Computed values

Compound & Space group & Case & lab value & Method & Average volume per atom [Å³ per atom] \\
\hline
CsLiHgF6 & P312, trigonal & - & - & r²SCAN & 18.6 \\
tetragonal TmAgTe2 & - & - & - & r²SCAN+rVV10 & 28.3 \\
Sc8Sn2SeS5 & Immm, orthorhombic & - & - & GGA-PBEsol & 19.2 \\
HfTiN2 & P4/mmm, tetragonal & - & - & r²SCAN & 10.7 \\
Ag2In8Ga & C2/m, monoclinic & - & - & r²SCAN & 24.5 \\
MgCu2In2S5 & Cm, monoclinic & - & - & r²SCAN & 21.5 \\
Ru3Ir & Immm & - & - & GGA-PBEsol & 14.1 \\
Na2Mn3PuS6 & C2/m & - & - & r²SCAN & 19.4 \\
Sr3Ga2Si3 & Cmcm & - & - & r²SCAN & 25.0 \\
ilmenite-type ZnTiO3 & R-3, rhombohedral & - & - & CAM-B3LYP & 10.3 \\
Sr3InO & Pm-3m & - & - & r²SCAN & 28.2 \\
LaYSb2O8 & I-4 & - & - & r²SCAN & 13.5 \\
nitronium nitrate (N2O5) & P63/mmc & at 0.5 GPa & N2O5 (P63/mmc) at ambient pressure: volume 11.89 Å³/atom (diffraction) & r²SCAN+D4 & 11.1 \\
CdHgS2 & P-4m2, tetragonal & at a pressure of 2 GPa & - & optB88-vdW & 25.6 \\
Pb3HgTe4 & P4/mmm & - & - & GGA-PBEsol & 31.9 \\
Ni0.7Mg0.3Au2F8 & P21/c & random alloy & - & r²SCAN+U & 13.8 \\